Calculated properties

C22H14N2 in P-1 / r2SCAN+rVV10 / elastic constant (C44): 1.6 GPa / elastic constant (C55): 23.8 GPa / elastic constant (C66): 3.9 GPa / elastic constant (C14): 2.6 GPa / elastic constant (C15): 14.2 GPa / elastic constant (C16): 1.9 GPa
Ba2Co2ClF7 in P2_1/m / r2SCAN+U / mean on site force constant (Ba): 92 N/m / mean on site force constant (Co): 205 N/m / mean on site force constant (Cl): 60 N/m / mean on site force constant (F): 87 N/m
Hg3AsS4Cl in P6_3mc, positive charge carriers (holes) / r2SCAN+SOC / Seebeck coefficient at 300 K (doping 1e+18 per cm³): 668 μV/K / Seebeck coefficient at 300 K (doping 1e+19 per cm³): 469 μV/K / Seebeck coefficient at 300 K (doping 1e+20 per cm³): 270 μV/K
LaZn2GeSb in P4/nmm / DFT-r2SCAN / density of states within about 0.2 eV of the Fermi level: 0.364 states/eV per atom
MgTi3N in Cmcm / DFT-r2SCAN / width of hyperbolic range: 0.00 eV / mean interband ε2 from 800 to 2500 nm: 30
ScO2 in C2/m / DFT-HSE06 / electronic permittivity: 4.08 / refractive index: 2.02 / birefringence: 0.173 / reflectance below the gap: 0.114 / electronic polarisability: 3.82 Å³ per formula unit
CaMnC (001) surface in P4/nmm / RPBE / adsorption energy of whole N2 in RPBE: -0.50 eV
SnWO4(010) covered by InBO3(10-11) / r2SCAN+rVV10 / work of separation: 0.687 J/m² / shortest distance across: 2.10 Å / interface dipole: 0.346 eV
Co2AuSn2 in P3m1, at a pressure of 3 GPa / DFT-r2SCAN / magnetic moment: 0.43 μB per atom
La3AgSnS7 in P63, temperature: 900, carriers: electrons, doping: 19 / DFT-r2SCAN / ratio of the best axis's peak power factor with electrons at 900 K by AMSET to the worst axis's at that doping: 5.3 / peak figure of merit with electrons at 900 K for an assumed lattice: 0.28 / electrons' deformation potential: 1.8 eV / electronic permittivity, as AMSET was given it: 6.9
Sc3AlB4 in Pmmm / DFT-r2SCAN / mean interband ε2 from 800 to 2500 nm: 21
Rh6PtAl in C2/m / DFT-r2SCAN / volume: 13.9 Å³ per atom
ZnC2S2O6F6 in R-3 / r2SCAN+rVV10 / field gradient Vzz (Zn): -0.95 ×10²¹ V/m² / field gradient's asymmetry (Zn): 0.00 / quadrupole coupling size (Zn): 2.81 MHz / highest NQR line (Zn): 0.843 MHz / field gradient Vzz (C): -3.07 ×10²¹ V/m² / field gradient's asymmetry (C): 0.00
Ba2SrCo2O6 in R-3m / r2SCAN+U / hole mass (in the ab plane): 1.6 m_e
Mn5Si3O12 in Ia-3d / vdW-DF2 / formation energy: -2.26 eV per atom
Ta5Ru3 in Cmmm / PBEsol+DMFT / largest lasting moment of a d shell in the paramagnet: 0.101 μB / largest instantaneous moment of a d shell: 1.502 μB / mass enhancement of the quasiparticles: 1.083
Hf2PtAs in P2_1/m / DFT-r2SCAN / mean interband ε2 from 800 to 2500 nm: 28
CO2 phase I, at a pressure of 2 GPa / SevenNet-l3i5+D3(BJ) (machine-learned potential) (remark: without LO-TO splitting) / highest zone-center phonon: 2370 cm⁻¹; vs measured: CO2 (alpha-CO2 (cubic), Pa-3): highest zone-centre phonon = 2344 cm⁻¹ (film, 65 K, infrared transmission spectroscopy)
La4AgAl in P2_1/m / DFT-r2SCAN / formation energy: -0.23 eV per atom
ordered Ga0.5Al0.5Bi in R3m / r2SCAN+rVV10 / percent change of axes for 1 percent of volume (a): 0.33 / percent change of axes for 1 percent of volume (c): 0.33
PrAu2In in Fm-3m / DFT-PBEsol / bulk modulus: 97 GPa
Ag4Ge2S4TeSe in Cm / DFT-r2SCAN / electron effective mass: 0.14 electron masses
RbKPaCl6 in P-31c / r2SCAN+rVV10 / energy above hull: 32 meV/atom / cohesive energy: 4.15 eV/atom / density: 2.97 g/cm³ / formation energy with spin-orbit coupling: -2.321 eV/atom
alpha-BeO, N_O defect / DFT-HSE06 / zero phonon line (electron capture at charge 0): 6.87 eV / relaxation energy (electron capture at charge 0): 1.71 eV / mean phonon energy (electron capture at charge 0): 107 meV / lower bound on the Huang Rhys factor (electron capture at charge 0): 15.9 / classical barrier to nonradiative capture (electron capture at charge 0): 3.90 eV / emission peak if radiative (electron capture at charge 0): 5.16 eV
In6Ga2PtO8 in Fm-3m / SevenNet-l3i5 (machine-learned potential) / shear modulus (Hill average): 34.28 GPa / Young's modulus (Hill average): 93.57 GPa / elastic constant C11: 191.5 GPa / elastic constant C12: 77.38 GPa / elastic constant C44: 24.06 GPa / Poisson's ratio (Hill average): 0.365
Cu2GeS2Se in Imm2 / DFT-HSE06 (remark: doubtful) / theoretical band gap: 0.75 eV
trigonal TmH3 / DFT-r2SCAN / mean Bader basin volume (Tm): 13.4 Å³ / mean Bader basin volume (H): 7.4 Å³
TaW4Cr4 in I4/mmm / DFT-PBEsol / volume: 14.0 Å³ per atom
Mn3Pd3Au2 in Cmmm / DFT-r2SCAN / states at Fermi level with spin-orbit coupling: 0.21 per eV per atom
Ca2GaBiAs in P21/m / r2SCAN+rVV10 / quadrupole coupling size (Bi): 363 MHz / highest NQR line (Bi): 60.2 MHz / field gradient Vzz (As): 14.5 ×10²¹ V/m² / field gradient's asymmetry (As): 0.38 / quadrupole coupling size (As): 109 MHz / highest NQR line (As): 55.7 MHz
rhombohedral LiNbO3 in R3c, Sn_Nb defect / r2SCAN with HSE06 band edges (remark: further charges may be stable) / emission width at 300 K (electron capture at charge 0): 0.71 eV
MgMn2Fe2(PO4)4 in Pm / r2SCAN+U / electron mass (along b): 1.1 m_e / electron mass (along a): 6.7 m_e